When the 193Ir Mössbauer spectrum of NiIr2Pt [Pmm2] is calculated with DFT-r2SCAN, the mean isomer shift δ with respect to metallic iridium is 0.22 mm/s.

We ran HISS on LuMn2Sn2 [I4/mmm] (-3% biaxial strain in the (100) plane) (remark: not the ground state) and found that its near-Fermi-level density of states (DOS, window half-width ≈ 0.2 eV) is 0.461 states/eV per atom, its maximum spin magnetic moment on a single atom is 4.470 μB, its elastic strain energy is 13.76 meV/atom and its average in-plane normal stress (+ tensile, − compressive) is -3.316 GPa.

When antisite N on the Zn sublattice (NZn) in Zn2TaN3 [Cmc2_1] is calculated with r2SCAN with HSE06 band edges, the zero-phonon transition energy for hole capture by the q = 0 defect is 1.83 eV, the Franck-Condon shift dFC for capture of a hole by a center of charge 0 is 0.79 eV, the mean energy of the phonons coupled to hole capture by a centre of charge 0 is 69 meV, the ΔEb (classical, nonradiative hole capture, q = 0) is 0.35 eV, the emission peak energy for radiative hole capture in charge state 0 is 1.04 eV and the emission FWHM at room temperature for hole capture in charge state 0 is 0.59 eV.

We ran r2SCAN+D4 on HfTa2Te6 [C2/m] and found that its interlayer slip barrier per unit area is 2.56 meV/Å^2 and its interlayer sliding barrier (at the harder gap if there are two) is 2.56 meV/Å^2.

We ran DFT-HSE06 on Mg2Sn3 [R-3m] and found that its calculated VBM–CBM gap is 0.00 eV.

When Cs2HfBr5I [I4mm] (+1% uniaxial strain along [110]) is calculated with DFT-HSE06, the calculated minimum direct band gap is 3.820 eV.

When BaHf(BO3)2 [R-3c] (temp. 300 K) is calculated with DFT-r2SCAN, the lattice component of thermal conductivity (κl) is 2.0 W/(m·K), the lattice contribution to thermal conductivity in the isotopically pure limit is 2.0 W/(m·K), the lattice thermal conductivity κL for 100 nm grains is 1.8 W/(m·K), the phonon thermal diffusivity is 0.96 mm²/s, the isochoric heat capacity per unit volume is 2.09 MJ/(m³ K) and the heat-capacity-weighted anharmonic phonon linewidth as a percentage of frequency is 3.6.

When Cs4Ag2BiSb [Amm2] is calculated with r2SCAN+rVV10, the mh* along b is 1.8 m₀, the effective hole mass along the crystallographic c axis is 3.5 m₀ and the a-axis hole mass mh,a is 3.7 m₀.

We ran DFT-HSE06 on Ti2W3 [R-3m] and found that its near-Fermi-level density of states (DOS, window half-width ≈ 0.2 eV) is 0.847 states/eV per atom.

When GdAlO3 [R-3c] is calculated with DFT-r2SCAN, the Δa/a0 in percent at a ΔV/V0 of 1% is 0.32 and the axial strain εc (%) at a volume strain of 1% is 0.37.

We ran DFT-PBEsol on the (010) surface of Zr2TiRuN4 [P2_1/m] (thickness t = 4.8 Å) and found that its surface energy σ is 2.56 J/m².

When Ba6Te2S3Se [C2] is calculated with PBE0-1/3, the calculated VBM–CBM gap is 3.70 eV.

We ran DFT-r2SCAN on Ta4Nb3Sn [P4/mmm] (remark: metallic, and in good metals electrons carry most of the heat) and found that its bulk modulus divided by modulus of rigidity is 3.05, its longitudinal acoustic velocity is 4.54 km s⁻¹, its vt is 2.17 km s⁻¹, its mean sound velocity vm is 2.44 km s⁻¹, its Debye temperature is 275 K and its glass limit of κ_lat is 0.71 W/(m·K).

When p-type transport in epsilon-Bi2O3 is calculated with r2SCAN + SOC, the Seebeck coefficient (1e+18 cm⁻³ doping, 300 K) is 547 μV/K, the Seebeck coefficient (1e+19 cm⁻³ doping, 300 K) is 351 μV/K, the Seebeck coefficient (1e+20 cm⁻³ doping, 300 K) is 173 μV/K and the Seebeck coefficient (1e+21 cm⁻³ doping, 300 K) is 83 μV/K.

When InSe (0001) (P6_3/mmc) on trigonal CdAs2O6 (10-10) is calculated with r2SCAN+rVV10, the work per unit area to separate the interface into two free surfaces is 0.25 J/m², the shortest interatomic distance across the interface is 3.11 Å and the interface dipole is -0.81 eV.

We ran DFT-r2SCAN on the (0001) surface of C40 TaSi2 [P6_222] (terminated by TaSi2 over TaSi2) and found that its surface relaxation Δz of the outer Ta atoms (relative to the slab center, outward positive) is -0.08 Å and its surface relaxation Δz of the outer Si atoms (relative to the slab center, outward positive) is 0.10 Å.

When Cs2TlHg2F7 [I4/mmm] is calculated with r2SCAN shifted to the HSE06 gap, the refractive index at 589 nm (E ⊥ c) is 1.71 and the refractive index for 589 nm light polarised parallel to the c-axis is 1.72.

We ran DFT-r2SCAN on Co3Rh5 [Cmmm] and found that its Co–Rh nearest-neighbor distance is 2.58 Å and its first-neighbor distance r(Rh–Rh) is 2.64 Å.

We ran DFT-r2SCAN on ErBi2O4Cl [P4/mmm] and found that its number of 5d electrons per erbium atom in filled states is 1.1, its centroid of the occupied Er 5d PDOS (E_VBM = 0) is -2.99 eV, its number of 6s electrons per bismuth atom in filled states is 1.7, its centroid of the occupied Bi 6s PDOS (E_VBM = 0) is -8.15 eV, its number of 6p electrons per bismuth atom in filled states is 1.4 and its centroid of the occupied Bi 6p PDOS (E_VBM = 0) is -3.42 eV.

We ran DFT-r2SCAN on CsAsTeO6 [P312] (temperature: 300) and found that its phonon thermal conductivity along the c axis at room temperature from r2SCAN Boltzmann transport calculations is 1.21 W/(m·K).

We ran r2SCAN+rVV10 on C12H12N2O3S [P-1] and found that its elastic modulus c11 is 22.7 GPa, its elastic modulus c12 is 7.7 GPa, its elastic modulus c13 is 9.2 GPa, its elastic modulus c22 is 19.2 GPa, its elastic modulus c23 is 12.3 GPa and its elastic modulus c33 is 24.4 GPa.

When BaBr2 (Pnma) is measured, a = 8.276, b = 4.956, c = 9.919 Å (quoted from Brackett et al., on the paper's own axes). When orthorhombic BaBr2 [Pnma] is calculated with BLYP, the lattice parameter along the a axis is 8.546 Å, the b is 5.233 Å and the cell length c is 10.356 Å.

We ran r2SCAN+U on KNiInF6 [P-31c] and found that its magnitude of e²qQ/h at the In site is 86.3 MHz, its highest-frequency In NQR line is 14.4 MHz, its principal component of the electric field gradient at the nickel site is 0.40 ×10²¹ V/m², its asymmetry parameter η of the Ni EFG tensor is 0.00, its magnitude of e²qQ/h at the Ni site is 1.56 MHz and its highest-frequency Ni NQR line is 0.778 MHz.

We ran r2SCAN+U on Sr3FeRhO6 [R-3c] and found that its Rh–O nearest-neighbor distance is 2.04 Å, its Fe–O nearest-neighbor distance is 2.10 Å and its Sr–O nearest-neighbor distance is 2.46 Å.

When Ti2CO2 [Pmn2_1] is calculated with r2SCAN+rVV10, the enthalpy of formation is -2.35 eV/atom.

When Li3PmSc2S6 [C2/m] is calculated with r2SCAN shifted to the HSE06 gap, the static refractive index n(0) is 2.42, the electronic part of the relative permittivity (εel) is 5.84, the optical constant n at 589 nm is 2.57, the long-wavelength birefringence is 0.131, the Δn(589 nm) is 0.172 and the Abbe no. is 12.

We ran DFT-r2SCAN on WCoRu [Ima2] and found that its μ_0M_s is 0.15 T and its spin polarization ratio at the Fermi level is 13 %.

When Y4C5 [Pbam] is calculated with DFT-r2SCAN, the total magnetic moment per atom is 0.00 μB/atom.

When MgPbSSe [P-6m2] ((0001) in-plane biaxial strain of +0.8%) is calculated with DFT (LDA), the average volume per atom is 22.5 Å³/atom.

When Cs2UBr6Cl [R-3] is calculated with r2SCAN+U, the enthalpy of formation is -1.69 eV/atom.

We ran DFT-r2SCAN on ScNi2Al3 [P6/mmm] and found that its enthalpy of formation is -0.65 eV/atom.

We ran PET-MAD, in a cluster expansion on structures that the potential relaxed and DFT didn't on Nb9AuIn [I4mm] (pair: Au In) and found that its cluster-expansion antisite content at 1000 K based on a machine-learning force field is 50 % and its energy of ordering from the cluster expansion of a machine-learned force field is -6 meV/atom.